Simulation summary

MgHgS₂ (space group I4₁/amd, #141) by LDA (remark: without LO-TO splitting) -> highest optical phonon frequency at Γ 293 cm⁻¹
Mg₄Pd₃Ga (space group P4/mmm, #123) by r2SCAN -> Pd 4d electron count per atom (filled states) 9.7, occupied Pd 4d band center relative to the Fermi level -3.25 eV, Ga 4s electron count per atom (filled states) 1.6, occupied Ga 4s band center relative to the Fermi level -6.03 eV, Ga 4p electron count per atom (filled states) 2.8, occupied Ga 4p band center relative to the Fermi level -3.02 eV
wurtzite-derived zinc silicon nitride, temperature: 300, grain: 20 by Boltzmann equation in r2SCAN -> directionally averaged lattice thermal conductivity κ_L at room temperature from the r2SCAN phonon BTE 57.27 W m⁻¹ K⁻¹, worst-direction phonon thermal conductivity k_ph at room temperature (Boltzmann transport, r2SCAN) 52.38 W m⁻¹ K⁻¹, max/min LTC anisotropy at room temperature (DFT-r2SCAN + BTE) 1.20, average phonon linewidth-to-frequency ratio at room temperature from the Boltzmann transport equation with r2SCAN 0.75 %, off-diagonal share of the lattice thermal conductivity at room temperature from r2SCAN Boltzmann transport 0.40 %, average lattice thermal conductivity at room temperature for a grain size of 20 nm (r2SCAN) 4.8 W m⁻¹ K⁻¹
Sc₃Ag₄Ge₂ (space group P6̄2m, #189) by r2SCAN -> interband contribution to ε_2 at 3 eV 9.5, interband contribution to ε_2 at 5 eV 8.3
Mg₂Cu₄Al₃ (space group Cmce, #64) by r2SCAN -> partial DOS of Cu 3d states at E_F per eV and Cu atom 0.090, partial DOS of Al 3p states at E_F per eV and Al atom 0.53
Hf₃TaCN₃ (space group Pmm2, #25) by PET-OMAD-S (machine-learned potential) -> VRH shear modulus G 153.8 GPa, modulus of elasticity (Hill average) 387.6 GPa, polycrystalline Poisson's ratio ν (Hill average) 0.260, longitudinal sound velocity v_l (polycrystalline) 5.793 km s⁻¹, polycrystalline transverse sound velocity 3.299 km s⁻¹, elastic Debye temperature θ_D 486.3 K
K₃Ag₃ZnF₈ (space group R3̄m, #166) by r2SCAN -> average volume per atom 17.0 Å³ per atom
MnFe₂Al₃ (space group Cmmm, #65) by PBEsol -> bulk modulus B_0 145 GPa
rocksalt rubidium fluoride (space group Fm3̄m, #225), structure relaxed at the r²SCAN level by QSGW -> calculated E_g^dir 12.31 eV [experimental value: band gap = 10.3 eV]
CuIn₃P₂Te₂ (space group P4̄m2, #115) by HSE06 -> calculated E_g^dir 0.81 eV, bandgap calculated with spin–orbit coupling (SOC) 0.63 eV
BeCN2 (space group I-4m2), +1% uniaxial strain along [001] by HSE06 -> calculated lowest direct bandgap 5.375 eV
LiPaTiO₅ (space group C2/c, #15) by HSE06 -> calculated E_g^dir 5.15 eV, bandgap calculated with spin–orbit coupling (SOC) 4.85 eV, calculated spin-orbit-corrected direct band-gap energy 4.85 eV
Li3Ni4O8 (space group C2/m) by r2SCAN+U shifted to the HSE06 gap -> calculated absorption threshold measured from the band-gap energy 0.46 eV, threshold energy for direct absorption of 10 per micrometer 2.32 eV, 589 nm absorption coefficient due to k-conserving transitions 0.00 per μm, photovoltaic efficiency limit of a 0.5 μm film from direct optical transitions 13.2 %
TaPdGa (space group I4mm, #107) by r2SCAN -> ρλ product along the least favorable axis 24.0 ×10⁻¹⁶ Ω m²
Mg₂BrCl₃ (space group R3̄m, #166), vacant Br site by r2SCAN+rVV10 with HSE06 band edges (remark: further charges may be stable) -> emission linewidth at room temperature for hole capture by the 0 charge state 0.72 eV
Pd₅Cu₅B₂ (space group F4̄3m, #216) by r2SCAN -> average Bader charge of Pd -0.21 e, average Bader charge of Cu 0.14 e, average Bader charge of B 0.17 e
Ba₄RhGa₃ (space group Pmm2, #25) by r2SCAN -> V_zz at the Rh nucleus 5.67 ×10²¹ V/m², EFG asymmetry (Rh) 0.12
Nb₄WSi₃ (space group I4/mcm, #140), (211) face by r2SCAN -> work function 4.33 eV
GeNb₃Se₆ (space group P6₃/mcm, #193) by HSE06 -> calculated VBM–CBM gap 0.00 eV
SrCrF₄ (space group I4/mcm, #140), (001) face, outermost layer a half layer of Cr, subsurface 2 F by r2SCAN+U -> Cr magnetic moment (topmost sites, within atomic spheres) 2.95 μB
gold monofluoride (AuF) (space group I4₁/amd, #141) by LDA -> electron effective mass m* 1.11 m_e
Zr₂Cu (space group I4/mmm, #139), (107) face by r2SCAN -> γ_surf 1.88 J/m^2
scheelite-type erbium vanadate by r2SCAN -> elastic shear modulus 67.9 GPa, Young's modulus 179 GPa, ν 0.32, density 6.81 g/cm3, bulk modulus of elasticity 165 GPa, universal anisotropy index A^U 0.43 [experimental value: bulk modulus = 146 GPa (single crystal, single-crystal XRD in helium)]
NiAuIn₂ (space group Imm2, #44) by r2SCAN -> DOS at E_F with SOC 0.43 per eV per atom